Computed values

Crystal; Symmetry; System; Theory; Remark; Result; measured
Ca10 O24 P6 S1; P3̄, no. 147; at T = 300 K; DFT (r2SCAN); -; "κ_ph ∥ a 1.2 W/m-K; lattice thermal conductivity κ_l in the b direction 1.2 W/m-K; c-axis lattice thermal conductivity 1.6 W/m-K"; -
Cu1 Ge1 S7 Y3; P6₃, no. 173; at T = 600 K; DFT (r2SCAN); -; "κ_ph ∥ a 1.1 W/m-K; lattice thermal conductivity κ_l in the b direction 1.1 W/m-K; c-axis lattice thermal conductivity 1.2 W/m-K"; -
NaIO3; Pnma; at 300 K; DFT (r2SCAN); -; "phononic part of the thermal conductivity 1.6 W/m-K; lattice thermal conductivity κ_pure of isotopically pure material 1.6 W/m-K; lattice thermal conductivity κ_L for 100 nm grains 1.4 W/m-K; thermal diffusivity due to phonons 0.71 mm²/s; volumetric specific heat at constant volume 2.24 MJ/(m³ K); heat-capacity-weighted mean anharmonic linewidth relative to frequency (%) 3.9"; -
Sc2CrTeO8; Cmmm; at 300 K; DFT (r2SCAN); -; "phononic part of the thermal conductivity 18 W/m-K; lattice thermal conductivity κ_pure of isotopically pure material 18 W/m-K; lattice thermal conductivity κ_L for 100 nm grains 11 W/m-K; thermal diffusivity due to phonons 6.5 mm²/s; volumetric specific heat at constant volume 2.71 MJ/(m³ K); heat-capacity-weighted mean anharmonic linewidth relative to frequency (%) 1.3"; -
Bi1 Cu1 Ni1 S3; P2₁2₁2₁, no. 19; at T = 300 K; DFT (r2SCAN); -; "phononic part of the thermal conductivity 2.3 W/m-K; lattice thermal conductivity κ_pure of isotopically pure material 2.4 W/m-K; lattice thermal conductivity κ_L for 100 nm grains 1.3 W/m-K; thermal diffusivity due to phonons 1.2 mm²/s; volumetric specific heat at constant volume 1.97 MJ/(m³ K); heat-capacity-weighted mean anharmonic linewidth relative to frequency (%) 1.9"; -
S6 Sc3 Y1; P2₁/m, no. 11; at T = 600 K; DFT (r2SCAN); -; "κ_ph ∥ a 1.1 W/m-K; lattice thermal conductivity κ_l in the b direction 2.4 W/m-K; c-axis lattice thermal conductivity 1.6 W/m-K"; -
As3 Ba2 Ta1; Cmcm, no. 63; at T = 600 K; r²SCAN+rVV10; "metallic, and in good metals electrons carry most of the heat; the lattice part leaves out scattering by electrons, so may be too high"; "κ_ph ∥ a 1.1 W/m-K; lattice thermal conductivity κ_l in the b direction 1.0 W/m-K; c-axis lattice thermal conductivity 1.6 W/m-K"; -
Ag1 Al2 Au1 O4; P6̄m2, no. 187; at T = 600 K; DFT (r2SCAN); -; "phononic part of the thermal conductivity 16 W/m-K; lattice thermal conductivity κ_pure of isotopically pure material 16 W/m-K; lattice thermal conductivity κ_L for 100 nm grains 12 W/m-K; thermal diffusivity due to phonons 4.5 mm²/s; volumetric specific heat at constant volume 3.43 MJ/(m³ K); heat-capacity-weighted mean anharmonic linewidth relative to frequency (%) 2.0"; -
N3 Sr1 W1; P1, no. 1; at T = 600 K; DFT (r2SCAN); -; "κ_ph ∥ a 4.5 W/m-K; lattice thermal conductivity κ_l in the b direction 2.6 W/m-K; c-axis lattice thermal conductivity 2.5 W/m-K"; -
Cl3 Ir1 Te6; R3̄c, no. 167; at T = 300 K; r²SCAN+rVV10; -; "phononic part of the thermal conductivity 1.5 W/m-K; lattice thermal conductivity κ_pure of isotopically pure material 1.5 W/m-K; lattice thermal conductivity κ_L for 100 nm grains 1.2 W/m-K; thermal diffusivity due to phonons 1.1 mm²/s; volumetric specific heat at constant volume 1.37 MJ/(m³ K); heat-capacity-weighted mean anharmonic linewidth relative to frequency (%) 2.7"; -
Cr1 Hf1 O6 Ta1; P4₂nm, no. 102; at T = 300 K; r²SCAN+U; -; "κ_ph ∥ a 11 W/m-K; lattice thermal conductivity κ_l in the b direction 11 W/m-K; c-axis lattice thermal conductivity 12 W/m-K"; -
C14 Laves phase TaCo₂; -; at T = 600 K; DFT (r2SCAN); "metallic, and in good metals electrons carry most of the heat; the lattice part leaves out scattering by electrons, so may be too high"; "κ_ph ∥ a 3.9 W/m-K; lattice thermal conductivity κ_l in the b direction 3.9 W/m-K; c-axis lattice thermal conductivity 4.0 W/m-K"; -
Er1 O4 P1; I4₁/amd, no. 141; at T = 300 K; DFT (r2SCAN); -; "phononic part of the thermal conductivity 16 W/m-K; lattice thermal conductivity κ_pure of isotopically pure material 16 W/m-K; lattice thermal conductivity κ_L for 100 nm grains 8.6 W/m-K; thermal diffusivity due to phonons 6.8 mm²/s; volumetric specific heat at constant volume 2.36 MJ/(m³ K); heat-capacity-weighted mean anharmonic linewidth relative to frequency (%) 1.1"; thermal conductivity 12.01 W/(m K) (polycrystal, 98% dense, 293 K, from thermal diffusivity and specific heat)
Ca4 Ge1 P4; P4₂/nmc, no. 137; at T = 600 K; DFT (r2SCAN); -; "phononic part of the thermal conductivity 2.0 W/m-K; lattice thermal conductivity κ_pure of isotopically pure material 2.0 W/m-K; lattice thermal conductivity κ_L for 100 nm grains 1.5 W/m-K; thermal diffusivity due to phonons 1.2 mm²/s; volumetric specific heat at constant volume 1.71 MJ/(m³ K); heat-capacity-weighted mean anharmonic linewidth relative to frequency (%) 4.5"; -
Bi2 Ca1 O8 Ru1; P2/m, no. 10; at T = 300 K; DFT (r2SCAN); -; "phononic part of the thermal conductivity 4.1 W/m-K; lattice thermal conductivity κ_pure of isotopically pure material 4.1 W/m-K; lattice thermal conductivity κ_L for 100 nm grains 3.2 W/m-K; thermal diffusivity due to phonons 1.6 mm²/s; volumetric specific heat at constant volume 2.51 MJ/(m³ K); heat-capacity-weighted mean anharmonic linewidth relative to frequency (%) 4.0"; -
PtSe; P42/mmc; at 600 K; DFT (r2SCAN); -; "phononic part of the thermal conductivity 17 W/m-K; lattice thermal conductivity κ_pure of isotopically pure material 17 W/m-K; lattice thermal conductivity κ_L for 100 nm grains 9.3 W/m-K; thermal diffusivity due to phonons 9.2 mm²/s; volumetric specific heat at constant volume 1.88 MJ/(m³ K); heat-capacity-weighted mean anharmonic linewidth relative to frequency (%) 0.79"; -
Al1 Ca1 La1 O4; I4mm, no. 107; at T = 600 K; DFT (r2SCAN); -; "κ_ph ∥ a 4.2 W/m-K; lattice thermal conductivity κ_l in the b direction 4.2 W/m-K; c-axis lattice thermal conductivity 2.7 W/m-K"; -
Mg1 S4 Sb2; C2/m, no. 12; at T = 300 K; r²SCAN+rVV10; -; "κ_ph ∥ a 2.1 W/m-K; lattice thermal conductivity κ_l in the b direction 6.3 W/m-K; c-axis lattice thermal conductivity 1.4 W/m-K"; -
Ca1 Mn2 O5 S2 Sr3; I4̄m2, no. 119; at T = 600 K; DFT (r2SCAN); -; "κ_ph ∥ a 2.7 W/m-K; lattice thermal conductivity κ_l in the b direction 2.7 W/m-K; c-axis lattice thermal conductivity 1.1 W/m-K"; -
AgFe(CO3)2; R-3; at 300 K; r²SCAN+U; -; "phononic part of the thermal conductivity 3.4 W/m-K; lattice thermal conductivity κ_pure of isotopically pure material 3.4 W/m-K; lattice thermal conductivity κ_L for 100 nm grains 2.7 W/m-K; thermal diffusivity due to phonons 1.4 mm²/s; volumetric specific heat at constant volume 2.43 MJ/(m³ K); heat-capacity-weighted mean anharmonic linewidth relative to frequency (%) 2.4"; -
Br7 S1 Ta3; Cm, no. 8; at T = 300 K; r²SCAN+rVV10; -; "κ_ph ∥ a 5.9 W/m-K; lattice thermal conductivity κ_l in the b direction 5.9 W/m-K; c-axis lattice thermal conductivity 3.5 W/m-K"; -
Cr1 Ge1 O5 Y1; Pbam, no. 55; at T = 600 K; r²SCAN+U; -; "phononic part of the thermal conductivity 4.1 W/m-K; lattice thermal conductivity κ_pure of isotopically pure material 4.1 W/m-K; lattice thermal conductivity κ_L for 100 nm grains 3.3 W/m-K; thermal diffusivity due to phonons 1.2 mm²/s; volumetric specific heat at constant volume 3.43 MJ/(m³ K); heat-capacity-weighted mean anharmonic linewidth relative to frequency (%) 3.6"; -
alpha-GeSe; Pnma; at 300 K; r²SCAN+rVV10; -; "κ_ph ∥ a 1.4 W/m-K; lattice thermal conductivity κ_l in the b direction 9.0 W/m-K; c-axis lattice thermal conductivity 3.7 W/m-K"; thermal conductivity 1.57 W/(m K) (polycrystal, 94% dense, 300 K, laser flash), thermal conductivity 2.2 W/(m K) (polycrystal, 300 K)
Cl1 O3 Pb1 V1; Pnma, no. 62; at T = 300 K; r²SCAN+rVV10; -; "phononic part of the thermal conductivity 1.9 W/m-K; lattice thermal conductivity κ_pure of isotopically pure material 2.0 W/m-K; lattice thermal conductivity κ_L for 100 nm grains 1.8 W/m-K; thermal diffusivity due to phonons 0.91 mm²/s; volumetric specific heat at constant volume 2.13 MJ/(m³ K); heat-capacity-weighted mean anharmonic linewidth relative to frequency (%) 4.4"; -